CoRh$_{2}$Pd (R3m) by r²SCAN => V/N 13.5 Å³ per atom
Ta2NbV3C3 (P3m1) by PET-OMat-S (machine-learned potential) => V/N 12.5 Å³ per atom
TaN$_{2}$F$_{4}$ (P$\bar{1}$) by rVV10 => V/N 16.8 Å³ per atom
NdBrCl$_{2}$ (P2$_{1}$/m) by r2SCAN+rVV10 => V/N 26.5 Å³ per atom
yttrium indium oxide (P6$_{3}$cm) by r2SCANh => V/N 13.9 Å³ per atom; vs measured: volume 13.86 Å³/atom (diffraction)
Ti$_{2}$Pd$_{3}$Pt$_{3}$ (R$\bar{3}$m), 2 + 2 superlattice by EAM (force field) => V/N 15.5 Å³ per atom
ordered Ba$_{2.5}$Ca$_{0.5}$Mg$_{2}$ (P4/mmm) by r²SCAN => V/N 44.6 Å³ per atom
Na$_{2}$TlInBr$_{4}$ (P2/m), -1.5% uniaxial strain along [100] by PBEsol => V/N 30.2 Å³ per atom
TiPoO$_{4}$ (P2$_{1}$) by r2SCANh => V/N 12.0 Å³ per atom
Ti6O (P-31m), +1% biaxial strain in the (11-20) plane by SevenNet-l3i5 (machine-learned potential) => V/N 15.5 Å³ per atom; vs measured: unstrained Ti6O (P-31m): volume 15.43 Å³/atom (diffraction)
Ni$_{4}$Ir$_{2}$Pt$_{3}$ (C2/m) by r²SCAN => V/N 13.3 Å³ per atom
ordered Mg$_{0.25}$Zn$_{0.75}$Se (Cm) by PET-OMat-S (machine-learned potential) => V/N 24.5 Å³ per atom
Cd$_{3}$Mg$_{3}$TeS$_{3}$Se$_{2}$ (Cm) by PBEsol => V/N 26.3 Å³ per atom
K$_{4}$Ce$_{3}$VO$_{8}$ (R$\bar{3}$m) by r2SCAN+U => V/N 16.6 Å³ per atom
AgIn$_{4}$Sn (Fddd) by r²SCAN => V/N 25.0 Å³ per atom
Sc$_{4}$PSe$_{3}$ (I4/mmm) by BEEF-vdW => V/N 20.4 Å³ per atom
K$_{3}$CaHAs$_{2}$O$_{8}$ (C2/m) by r²SCAN => V/N 15.1 Å³ per atom
Na$_{2}$Zn$_{3}$SnP$_{4}$ (Cm) by r²SCAN => V/N 20.6 Å³ per atom
Zr$_{5}$Si$_{4}$ (P4$_{1}$2$_{1}$2) by r²SCAN => V/N 18.5 Å³ per atom
Al$_{4}$SiC$_{4}$ (P6$_{3}$mc), +2% uniaxial strain along [0001] by r²SCAN => V/N 11.4 Å³ per atom; vs measured: unstrained Al4SiC4 (P63mc): volume 11.20 Å³/atom (298 K, diffraction)
AsTeO$_{5}$ (C2/c) by r²SCAN => V/N 14.6 Å³ per atom
K2LaBr5 (Pnma) by r2SCAN+rVV10 => V/N 31.9 Å³ per atom
SrCa$_{2}$Si (P4/mmm) by r²SCAN => V/N 34.7 Å³ per atom
L12 TiRh$_{3}$, +3% uniaxial strain along [111] by PBEsol => V/N 14.0 Å³ per atom; vs measured: unstrained TiRh3 (Pm-3m): volume 13.96 Å³/atom (diffraction)